LiAgRa2F6 (Fm-3m) was studied in r2SCAN+rVV10 (remark: without LO-TO splitting), where its highest zone-center phonon equals 460 cm⁻¹.

Within PBE, KSnSb (P63mc) is found to have a calculated least direct gap of 0.36 eV.

Within HSE06, bismuth tungstate (Fmm2) is found to have a formation energy of -1.64 eV per atom. When Bi2WO6 (Pca21) is measured, the formation enthalpy is -1441 kJ/mol (oxide-melt solution calorimetry).

Cs5Rb3Ca4Cl16 (Pmc21) was studied in r2SCAN+rVV10, where its density equals 2.85 g/cm³, its energy above competing phases equals 29 meV/atom and its cohesive energy equals 3.84 eV/atom.

Within r2SCANh, ZnSiAsP (I212121) is found to have a calculated least direct gap of 1.95 eV, a density of 4.12 g/cm³ and an energy above competing phases of 8 meV/atom.

Within PBE+D3(BJ), Ag (Fm-3m) is found to have a volume of 16.9 Å³ per atom. Measurements on Ag (Fm-3m) find a volume of 17.05 Å³/atom (293 K, diffraction).

Y2ScInN4 (R-3m) was studied in PBEsol, where its hole mass (harmonic mean over directions) equals 0.538 m_e, its shear modulus (Hill average) equals 108.6 GPa, its Young's modulus (Hill average) equals 271.5 GPa, its elastic constant C11 equals 347.5 GPa and its elastic constant C12 equals 106.4 GPa.

Within PBE, BAlN2 (R-3m) is found to have a calculated band gap of 2.46 eV.

Within PBEsol, Ag2H (P-3m1) is found to have a density of states within about 0.2 eV of the Fermi level of 0.138 states/eV per atom, a shear modulus (Hill average) of 21.80 GPa, a Young's modulus (Hill average) of 61.73 GPa, an elastic constant C11 of 171.9 GPa, an elastic constant C12 of 117.5 GPa and an elastic constant C13 of 84.05 GPa.

Within r²SCAN, CsRbPb2F6 (Amm2) is found to have a density of 5.67 g/cm³, an energy above competing phases of 16 meV/atom and a cohesive energy of 3.93 eV/atom.

SnMoO3F2 (P1) (gap: G0W0, wavelength: 589, thickness: 500) was studied in an independent-particle absorption spectrum (r2SCAN, shifted to G0W0's gap), where its calculated height of the onset of absorption above the band gap equals 0.17 eV, its refractive index at 589 nm equals 2.04 and its birefringence at 589 nm equals 0.234.

ZnHgSe2 (P3m1) was studied in PW91, where its calculated band gap equals 0.00 eV.

niobium tetrafluoride (I4/mmm) was studied in HSE06, where its band gap by HSE06 equals 2.57 eV.

KAg3S2 (Fd-3m) was studied in r²SCAN, where its volume equals 23.4 Å³ per atom.

Tl2AgCuTe2 (P-4m2) was studied in r²SCAN, where its volume equals 28.4 Å³ per atom.

Within DD-r2SCANH, KPF6 (R-3m) is found to have an excess of the least direct gap over the band gap by DD-r2SCANH of 0.00 eV.